[r²SCAN] GeNi2Zr (No. 194): bulk elastic modulus = 176 GPa
[r²SCAN] BaGePt (No. 198): bulk elastic modulus = 73 GPa
[r²SCAN] BrCdS2Sb (No. 12): bulk elastic modulus = 33 GPa
[r²SCAN] Ti2Pt2AlSb (I-42d): bulk elastic modulus = 151 GPa
[r2SCAN+rVV10] HgCd3Se4 (P-43m): bulk elastic modulus = 54 GPa
[r²SCAN] CoPt3 (No. 166): bulk elastic modulus = 249 GPa
[r2SCAN+D3] Ta4AlC3 (P63/mmc): bulk elastic modulus = 255 GPa; vs experiment: bulk modulus 261 GPa (powder, anvil cell compression)
[r²SCAN] γ-Co2Zn11: bulk elastic modulus = 114 GPa
[r²SCAN] Sc4Pt2CuAu (R-3m): bulk elastic modulus = 126 GPa
[r2SCAN+rVV10] indium(I) selenide (No. 164): bulk elastic modulus = 36 GPa
[PBEsol] HfN2V2 (No. 71): bulk elastic modulus = 244 GPa
[r²SCAN] BaMg2Ag3 (Cmcm): bulk elastic modulus = 39 GPa
[PBEsol] GaAlNP (Pmn21): bulk elastic modulus = 114 GPa
[r2SCAN+U] O6W2Zn (No. 31): bulk elastic modulus = 159 GPa
[PBEsol] Mo4V5 (No. 139): bulk elastic modulus = 233 GPa
[HSE06] Gd3Cu2AgO6 (C2/m): bulk elastic modulus = 116 GPa
[r²SCAN] Al2C2TaTi3 (No. 156): bulk elastic modulus = 162 GPa
[r²SCAN] Tm3Mg2Al (Cmmm): bulk elastic modulus = 54 GPa
[r²SCAN] CaLa2S4Y (No. 10): bulk elastic modulus = 81 GPa
[r2SCAN+rVV10] BiIn3Se6 (No. 11): bulk elastic modulus = 33 GPa
[r²SCAN] Ga3IrRu2Zr3 (No. 189): bulk elastic modulus = 170 GPa
[r²SCAN] Sc4Fe7Si (P-3m1): bulk elastic modulus = 119 GPa
[r²SCAN] HfLu2N3 (No. 164): bulk elastic modulus = 219 GPa
[r²SCAN] Sr3B2S6 (C2/c): bulk elastic modulus = 39 GPa